Ti₂ThN₄ (R3̄m) / PET-MAD, harmonic, on a structure that the potential relaxed and DFT didn't / ratio of the lowest phonon gap's upper edge to its lower (1 if there is no gap) by a learned potential: 1.09 / zero-point energy by a learned potential: 68.7 meV per atom / vibrational entropy at 298 K by a learned potential: 129.5 J/(mol K)
KF (Fm-3m) / DFT (PBE) / mean linear thermal expansion coefficient at 300 K: 35.83 10⁻⁶/K / mean Grüneisen parameter at 300 K: 1.615 / heat capacity at constant pressure at 300 K: 49.96 J/(mol K) / entropy at 298.15 K: 68.96 J/(mol K) [lab value: linear thermal expansion coefficient 31 10⁻⁶/K (rock-salt), Grüneisen parameter 1.45 (298.15 K, thermodynamic), heat capacity 49.04 J/(mol K) (298 K), standard entropy 66.6 J/(mol K) (298 K)]
MgB2C2 (Pnnm) / PBEsol, quasi-harmonic to first order, at constant pressure, with the electrons' part, if any / heat capacity at constant pressure at 300 K by PBEsol: 64.5 J/(mol K)
IrSi₂ (Fm3̄m) / a learned potential, harmonic, on a structure that the potential relaxed and DFT didn't / ratio of the lowest phonon gap's upper edge to its lower (1 if there is no gap) by a learned potential: 1.37 / zero-point energy by a learned potential: 44.5 meV per atom / vibrational entropy at 298 K by a learned potential: 81.0 J/(mol K)